{"formula": "N2 O6 Pd1", "sg": "P2₁/c", "case": "holes", "xc": "HSE06 + spin-orbit coupling", "Seebeck coefficient at 900 K and a carrier concentration of 1e+18 cm⁻³ [μV K⁻¹]": 809, "Seebeck coefficient at 900 K and a carrier concentration of 1e+19 cm⁻³ [μV K⁻¹]": 610, "Seebeck coefficient at 900 K and a carrier concentration of 1e+20 cm⁻³ [μV K⁻¹]": 412, "Seebeck coefficient at 900 K and a carrier concentration of 1e+21 cm⁻³ [μV K⁻¹]": 211}
{"formula": "C₁₂H₁₀Cl₂N₆S₂Zn", "sg": "C2/c", "xc": "r2SCAN+rVV10", "splitting of the top two valence bands [eV]": 0.00}
{"formula": "AgAuF₄(110) with a CoGa(110) overlayer", "xc": "r2SCAN+rVV10 with HSE06 band edges", "remark": "this method failed a lab check: a barrier's change between two metals on one substrate", "n-type barrier height [eV]": 1.41, "p-type barrier height [eV]": 0.89}
{"formula": "Tl3VSe4", "sg": "I-43m", "case": "holes", "xc": "r2SCAN + spin-orbit coupling", "(S²σ/τ)_max at T = 300 K [×10¹⁰ W/(m K² s)]": 37, "(S²σ/τ)_max at T = 600 K [×10¹⁰ W/(m K² s)]": 58, "(S²σ/τ)_max at T = 900 K [×10¹⁰ W/(m K² s)]": 70}
{"formula": "Ag1 Bi2 In1 S5", "sg": "Cmc2₁", "case": "Bi on the Ag site (Bi_Ag)", "xc": "r2SCAN with HSE06 band edges", "zero-phonon line energy E_ZPL for capture of a hole by the defect with charge -4 [eV]": 1.23, "E_rel (h⁺ capture at q = -4) [eV]": 0.26, "avg. phonon energy (h⁺ capture at q = -4) [meV]": 19, "lower bound to the Huang-Rhys S factor for hole capture at a centre in charge state -4": 13.6, "ΔEb (classical, nonradiative hole capture, q = -4) [eV]": 0.93, "peak photon energy emitted if hole capture by the -4 charge state is radiative [eV]": 0.98}
{"formula": "C₁₂H₁₁FeNO₅S", "sg": "P1̄", "xc": "r2SCAN+rVV10", "zz component of the S electric-field-gradient tensor in its principal axis system [×10²¹ V/m²]": 14.6, "electric field gradient asymmetry η at the sulfur nucleus": 0.46, "abs(CQ) for S [MHz]": 24.5, "frequency of the uppermost S NQR line [MHz]": 12.7}
{"formula": "BaCrF6", "sg": "C2/m", "case": "(11-1) surface, ending in 2 F over BaCrF2", "xc": "r2SCAN+U", "occupied surface-state level above the bulk VBM [eV]": 0.22, "scalar surface stress ½ Tr f (positive if tensile) [N/m]": 0.8}
{"formula": "Dy1 Si6 Y2", "sg": "R3̄m", "xc": "PET-OMat-S (machine-learned potential)", "bulk elastic modulus [GPa]": 81}
{"formula": "Mo1 N2 Zn1", "sg": "P6₃mc", "case": "600 K", "xc": "r²SCAN", "a-axis lattice thermal conductivity [W m⁻¹ K⁻¹]": 11, "lattice thermal conductivity along the b axis [W m⁻¹ K⁻¹]": 11, "lattice thermal conductivity along the c axis [W m⁻¹ K⁻¹]": 6.5}
{"formula": "Sc6 Se12 Te1", "sg": "R3̄", "xc": "LAK", "electronic DOS in a window of about ±0.4 eV centered on the Fermi energy [states/eV per atom]": 0.134}
{"formula": "K4Na2Fe(HF2)3F6", "sg": "P2", "xc": "HSE", "size of the largest magnetic moment inside any iron atomic sphere [μ_B]": 4.11}
{"formula": "Mg1 Pt6 W1", "sg": "Fm3̄m", "xc": "r²SCAN", "calculated band gap in the presence of spin-orbit coupling [eV]": 0.00}
{"formula": "TaIrB", "sg": "Pnma", "case": "(102) surface", "xc": "r²SCAN", "specific surface energy [J/m^2]": 3.05}
{"formula": "O31 Sr16 V8", "sg": "P1", "xc": "r2SCAN+U shifted to the HSE06 gap", "index of refraction at 589 nm along a principal axis tilted 59° from b": 2.29, "refractive index at 589 nm for light polarized at 24° to a": 2.16, "index of refraction at 589 nm along a principal axis tilted 31° from b": 3.54}
{"formula": "Mg1 Sc1 Zr1", "sg": "P4/nmm", "xc": "r²SCAN", "Bader volume averaged over Sc sites [Å^3]": 17.2, "Bader volume averaged over Mg sites [Å^3]": 16.4, "Bader volume averaged over Zr sites [Å^3]": 36.6}
{"formula": "In2 O5 Si1", "sg": "Pnnm", "xc": "r²SCAN", "slope of Eg versus pressure [meV/GPa]": 30.0, "calculated hydrostatic deformation potential of the gap (dE_g/dlnV) [eV]": -3.27, "calculated slope of the minimum direct gap vs. ln(V/V0) [eV]": -3.93, "bulk modulus under hydrostatic loading [GPa]": 109}
{"formula": "As1 Ca1 La1 Se1", "sg": "R3m", "xc": "r2SCAN+rVV10", "mean phonon frequency ⟨ω⟩ for Ca atoms [cm-1]": 168, "mean phonon frequency ⟨ω⟩ for La atoms [cm-1]": 112, "mean phonon frequency ⟨ω⟩ for As atoms [cm-1]": 147, "mean phonon frequency ⟨ω⟩ for Se atoms [cm-1]": 122}
{"formula": "AuTeI", "sg": "P21/c", "xc": "GGA-PBE", "cell volume per atom [Å3/atom]": 37.7, "measured": "volume = 32.36 Å³/atom (diffraction)"}
{"formula": "a-Si₂₅Te₇₅", "xc": "r2SCAN+rVV10", "remark": "a learned potential made the glass", "cv (harmonic, 100 K) [J g⁻¹ K⁻¹]": 0.171, "cv (harmonic, 150 K) [J g⁻¹ K⁻¹]": 0.198, "cv (harmonic, 200 K) [J g⁻¹ K⁻¹]": 0.213, "cv (harmonic, 250 K) [J g⁻¹ K⁻¹]": 0.222, "cv (harmonic, 300 K) [J g⁻¹ K⁻¹]": 0.228, "cv (harmonic, 400 K) [J g⁻¹ K⁻¹]": 0.234}
{"formula": "Bi1 In1 Se2(011̄2)", "sg": "R3m", "case": "outermost layer a half layer of In, subsurface Se, from the bulk band edges", "xc": "r2SCAN+rVV10", "surface electron affinity (EA) [eV]": 3.82}
{"formula": "BeSi/a-ZrO₂ gate stack", "xc": "r²SCAN", "remark": "a learned potential made the glass", "vacuum work function of the separated metal slab [eV]": 4.132, "unrelaxed interfacial separation energy per unit area [J/m^2]": 3.333}
{"formula": "InAl(BO3)2", "sg": "R-3", "case": "temperature: 300", "xc": "r²SCAN", "r2SCAN BTE lattice thermal conductivity along c at 300 K [W m⁻¹ K⁻¹]": 16.74}
{"formula": "Co6 Nb4 Ta3", "sg": "R3̄m", "xc": "r²SCAN", "bulk modulus under hydrostatic loading [GPa]": 161}
{"formula": "Al3 Ta1 Zr4", "sg": "I4/mcm", "xc": "r²SCAN", "ρ [g cm⁻³]": 6.53, "decomposition energy ΔEd (compound minus competing phases) [meV/atom]": 37, "cohesive energy [eV atom⁻¹]": 5.60, "total DOS at the Fermi energy [per eV per atom]": 0.60}
{"formula": "Ag1 La1 O8 W2", "sg": "C2/m", "xc": "r2SCAN shifted to the HSE06 gap", "static refractive index n(0)": 2.10, "ion-clamped dielectric constant": 4.42, "real part of the complex refractive index at 589 nm": 2.16, "long-wavelength birefringence": 0.055, "Δn(589 nm)": 0.065, "Abbe value": 29}
{"formula": "Pt2Si on ZnO(0001)", "xc": "r²SCAN", "interfacial energy σ [J/m^2]": 0.00}
{"formula": "CuCl₂·2H₂O", "sg": "Pmna", "xc": "r2SCAN+rVV10 shifted to the HSE06 gap", "static refractive index n(0)": 1.70, "ion-clamped dielectric constant": 2.91, "real part of the complex refractive index at 589 nm": 1.74, "long-wavelength birefringence": 0.090, "Δn(589 nm)": 0.103, "Abbe value": 28, "measured": "refractive index = 1.684 (single listed value)"}
{"formula": "Hf4ZrSe10", "case": "sheet, +3% biaxial strain in its plane", "xc": "LDA", "electron affinity (EA) [eV]": 5.20}
{"formula": "Mo7 W5", "sg": "P2/m", "case": "neutral interstitial C (Cᵢ), 24-atom supercell, W-rich conditions", "xc": "vdW-DF-cx", "remark": "doubtful: it includes the strain energy of another functional's geometry", "formation energy [eV]": 1.47}
{"formula": "Ga1 La3 O1(111)", "sg": "Pm3̄m", "case": "outermost layer La₃Ga, subsurface O", "xc": "r2SCAN+rVV10", "work function Φ [eV]": 3.22}
{"formula": "In2 Sc3", "sg": "R3̄m", "xc": "r²SCAN", "C11 [GPa]": 143, "C12 [GPa]": 43.6, "C13 [GPa]": 34.6, "C33 [GPa]": 124, "C44 [GPa]": 45.2, "C14 [GPa]": -26.8}
{"formula": "Co2 N1 Ni1 Pt1", "sg": "P4/mmm", "case": "P = 10 GPa", "xc": "PBEsol+DMFT", "maximum PM-phase persistent d-shell moment [μ_B]": 0.837, "largest equal-time local magnetic moment of any d shell [μ_B]": 1.614, "ratio of the quasiparticle effective mass to the band mass": 2.258}